Q: What unit cell volume has been measured for Tb4Se3N2 (C2/m, 18 atoms per cell, diffraction)?
A: 414.3 Å³, or 23.02 Å³ per atom.

Task: give the experimental result for C16H28Cl2Pt (P-1, 47 atoms per cell, 293 K, diffraction).
Answer: unit cell volume 420.2 Å³, or 8.94 Å³ per atom

Q: What unit cell volume has been measured for Ag2HgI4 (β, I-4, 14 atoms per cell)?
A: 505.9 Å³, or 36.13 Å³ per atom.

Task: give the experimental result for MoPbO4 (I41/a, 24 atoms per cell, diffraction).
Answer: unit cell volume 357.5 Å³, or 14.90 Å³ per atom

Task: give the experimental result for BaO2 (C11, I4/mmm, Z = 2).
Answer: unit cell volume 99.1 Å³, or 16.52 Å³ per atom

Q: What unit cell volume has been measured for Ba2CoO2Cu2S2 (I4/mmm, Z = 2, 298 K, time-of-flight neutron powder diffraction)?
A: 312 Å³, or 17.33 Å³ per atom.

Q: What unit cell volume has been measured for MgVAgO4 (Pnma, Z = 4, single crystal, single-crystal X-ray diffraction)?
A: 339.4 Å³, or 12.12 Å³ per atom.

Q: What unit cell volume has been measured for V3Sb (A15, Pm-3n, Z = 2)?
A: 120.5 Å³, or 15.06 Å³ per atom.

Q: What unit cell volume has been measured for Cu26Cr2Ge6S32 (cubic, P-43n, 66 atoms per cell)?
A: 1175 Å³, or 17.80 Å³ per atom.

Task: give the experimental result for RbNi2Se2 (I4/mmm, 10 atoms per cell, single crystal, 150 K, single-crystal X-ray diffraction).
Answer: unit cell volume 213.8 Å³, or 21.38 Å³ per atom

Q: What unit cell volume has been measured for Er2S3 (P21/m, 30 atoms per cell, diffraction)?
A: 688.4 Å³, or 22.95 Å³ per atom.

Q: What unit cell volume has been measured for ZnTe (F-43m, Z = 4, 300 K)?
A: 227 Å³, or 28.37 Å³ per atom.

Task: give the experimental result for EuSi2 (α-ThSi2 type, I41/amd, 12 atoms per cell).
Answer: unit cell volume 251.4 Å³, or 20.95 Å³ per atom

Q: What unit cell volume has been measured for Cs2SnAs2 (Ibam, Z = 4, diffraction)?
A: 788.1 Å³, or 39.40 Å³ per atom.

Task: give the experimental result for Li2CaGeO4 (I-42m, Z = 2).
Answer: unit cell volume 174.3 Å³, or 10.89 Å³ per atom

Q: What unit cell volume has been measured for HoMn2 (C15 Cu2Mg type, Fd-3m, 24 atoms per cell)?
A: 421.9 Å³, or 17.58 Å³ per atom.